Simulation summary

rigid-ion Morse (force field) gives beta-cristobalite O₂Si (I4̄2d) (remark: doubtful) a volume of 17.0 Å³ per atom. When O2Si (P3221) is measured, the volume is 12.55 Å³/atom (diffraction).
PET-OMat-S (machine-learned potential) predicts that Ir₃NiSi₂ (P4̄m2) has a volume of 14.5 Å³ per atom.
r2SCAN meta-GGA predicts that MgSc₂Ti (P4/mmm) has a volume of 22.4 Å³ per atom.
vdW-DF3-opt1 predicts that C₂₄H₁₈N₆ (P1̄) has a volume of 9.4 Å³ per atom. As measured, it has a volume of 10.20 Å³/atom (298 K, diffraction).
r2SCAN+D3(BJ) gives TaNbCTe2 (C2/m) a volume of 20.0 Å³ per atom.
optPBE-vdW gives CuW₂ (P6₃/mmc) a volume of 14.8 Å³ per atom.
r2SCAN meta-GGA gives AlCo₄Ga₃ (R3̄m) a volume of 11.4 Å³ per atom.
r2SCAN meta-GGA predicts that O₆RbTe₂Y (Pnma) has a volume of 18.2 Å³ per atom. As measured, it has a volume of 17.90 Å³/atom (298 K, diffraction).
Stillinger-Weber (force field) predicts that 8H-ZnS (P63mc) (-2.4% biaxial strain in the (10-10) plane) has a volume of 19.4 Å³ per atom. Experiment gives unstrained ZnS (8-layer polytype, P63mc) a volume of 19.71 Å³/atom (diffraction).
vdW-DF-C09 predicts that Ag₂CdGeSeTe₃ (Cm) (+2% uniaxial strain along [100]) has a volume of 30.7 Å³ per atom.
SCAN+rVV10 predicts that CeFeGe3 (I4mm) has a volume of 17.4 Å³ per atom.
r2SCAN meta-GGA predicts that Se₃W (Imma) has a volume of 23.2 Å³ per atom.
B3LYP gives Nb2CAs MAX phase (P63/mmc) a volume of 14.7 Å³ per atom.
DFT (PBEsol) gives GeSi₇Sn₄ (P3m1) a volume of 24.5 Å³ per atom.
DFT (PBEsol) predicts that CuLi₅ (P4/mmm) has a volume of 16.9 Å³ per atom.
revPBE+D3 gives β-brass (CuZn) (Pm-3m) a volume of 12.0 Å³ per atom. Experiment gives CuZn (Pm-3m) a volume of 12.77 Å³/atom (diffraction).